Simulation summary

NiIn2Te4 (I-4), neutral Te-on-In antisite (site 1 of 2), 35-atom cell; r2SCAN; mean outward shift of the defect site's first shell of neighbours: 0.148 Å; largest shift of a host atom: 0.204 Å
Pt5GeSi (P4/mmm); r2SCAN; interband ε2 (3 eV): 18; interband ε2 (5 eV): 8.0
Ca2Bi2O2S3 (#12), at 300 K; r2SCAN; lattice thermal conductivity (a): 1.5 W/(m K); lattice thermal conductivity (b): 3.1 W/(m K); lattice thermal conductivity (c): 1.4 W/(m K)
Ag8Au2Ga (#12); r2SCAN; volume: 17 Å³ per atom
RbCdYBrCl5 (#1); HSE06; density: 2.921 g/cm³; mean distance to the nearest neighbour: 2.733 Å; lattice constant a: 6.918 Å; lattice constant b: 6.981 Å; lattice constant c: 7.354 Å; mean distance from Br to its 2 nearest neighbours: 2.789 Å
Ba2Cu2GaF12 (#2), at 300 K; r2SCAN; frequency below which heat is carried in 100 nm grains (50%): 52 cm-1; frequency below which heat is carried in 100 nm grains (90%): 232 cm-1
ilmenite-type LiAsO3 (R-3); r2SCAN; volume: 9 Å³ per atom [lab value: volume 9.48 Å³/atom (diffraction)]
MnNb4O12 (#1), at 600 K; r2SCAN+U; lattice thermal conductivity within one 100 nm grain (a): 2.4 W/(m K); lattice thermal conductivity within one 100 nm grain (b): 2.4 W/(m K); lattice thermal conductivity within one 100 nm grain (c): 1.9 W/(m K)
Sn2SbAs (#166); PBEsol; shear modulus: 31 GPa; Young's modulus: 80 GPa
Sn4TeS3 (#6); HSE06+SOC; undoped conductivity over relaxation time (600 K): 0.011 ×10¹⁸ per Ω m s; undoped conductivity over relaxation time (900 K): 0.16 ×10¹⁸ per Ω m s
Sr2MgPt7P3 (I-4m2); r2SCAN; interband ε2 (3 eV): 12; interband ε2 (5 eV): 6.2
Zr3Ru4P4 (Immm); r2SCAN; mean Bader charge (Zr): 1.66 e; mean Bader charge (Ru): -0.34 e; mean Bader charge (P): -0.90 e
monazite-type LaVO4, In_V defect, 1 in 4; LDA (remark: doubtful: it includes the strain energy of another functional's geometry); substitution energy: 10.0 eV
wolframite-type MnWO4; PBEsol, under hydrostatic pressure; bulk modulus: 132 GPa [lab value: bulk modulus 131 GPa (single crystal, high-pressure single-crystal diffraction of Macavei and Schulz)]
beta-Ni2P2O7; r2SCAN+U; energy above hull: 10 meV/atom; density: 4.18 g/cm³ [lab value: density 4.1698 g/cm³ (β, single crystal, 853 K, X-ray density, high-temperature Weissenberg X-ray)]
diamond (C), C_i-Sn_C associate; r2SCAN (remark: Sn_C–C_i(+1) may not be converged; Sn_C–C_i(0) may not be converged); transition level above valence band (+1/0): 0.73 eV
C2H8Cl3MnN (#14); r2SCAN+rVV10; elastic constant (C11): 18.1 GPa; elastic constant (C12): 13.6 GPa; elastic constant (C13): 15.6 GPa; elastic constant (C22): 26.3 GPa; elastic constant (C23): 13.4 GPa; elastic constant (C33): 46.5 GPa
Sr32RhSn16 (#229); r2SCAN; bulk modulus: 27 GPa
Dy2O3 (110)/NaN3 (01-12) stack; r2SCAN+rVV10 with HSE06 band edges (remark: 4f levels left out); valence offset (film less substrate): 0.05 eV; conduction offset (film less substrate): 0.31 eV
Sn3WO6 (C2/c); r2SCAN+SOC; valence spin splitting: 0.00 meV; valence spin splitting coefficient α: 0.00 eV Å; conduction spin splitting: 0.00 meV; conduction spin splitting coefficient α: 0.00 eV Å
Lu5GaS9 (#2), Lu_Ga defect, in the growth that favours it most; r2SCAN with HSE06 band edges; formation energy with Fermi level at valence band top (charge +4): 0.11 eV; formation energy with Fermi level at valence band top (charge +2): 0.19 eV; formation energy with Fermi level at valence band top (charge +1): 0.08 eV; formation energy with Fermi level at valence band top (charge 0): 0.95 eV
Hf4RuZn3 (#123); r2SCAN; permittivity at 633 nm (ε1): 0.68; permittivity at 633 nm (ε2): 30
HfZr3Cl8 (#160); HSE06+D3; lowest optical phonon at the zone centre (negative if imaginary): 130.1 cm⁻¹
Ag (111)/GaPO4 (01−12) stack; r2SCAN+rVV10; spacing: 1.99 Å
C9H21P (#2), N_C defect, site 2i at 0.22 0.33 0.44; DD-RSH-CAM; transition level above valence band (+1/0): 3.68 eV; transition level below conduction band (+1/0): 3.93 eV; transition level above valence band (0/-1): 4.23 eV; transition level below conduction band (0/-1): 3.38 eV
Ni21Pt2B6 (#225); r2SCAN; site moments (Pt): 0.05 μB
La3AgSnS7 (P63); r2SCAN; hole Frohlich coupling: 2.05; hole polaron binding: 65 meV; hole polaron mass: 1.7 m_e; mean longitudinal polar phonon: 31 meV
MgCd2Zn2O5 (I-4m2); MACE-MPA-0 (machine-learned potential); volume: 14 Å³ per atom
Bi2O3 (#60); r2SCAN; r2SCAN gap without the coupling: 2.75 eV [lab value: Bi2O3 (α, P21/c): band gap 2.84 eV (powder)]
LaFI2 (#194); PBEsol+D3; volume: 30 Å³ per atom
SrCa2Se3 (#164), Se_i defect; r2SCAN+rVV10 with HSE06 band edges; zero phonon line (electron capture at charge +1): 2.61 eV; relaxation energy (electron capture at charge +1): 0.47 eV; mean phonon energy (electron capture at charge +1): 21 meV; lower bound on the Huang Rhys factor (electron capture at charge +1): 22.1; classical barrier to nonradiative capture (electron capture at charge +1): 2.44 eV; emission peak if radiative (electron capture at charge +1): 2.14 eV
YRh2Sb2 (#129); r2SCAN; colour CIELAB (L*): 72; colour CIELAB (a*): 2; colour CIELAB (b*): 2; colour CIELAB (C*): 3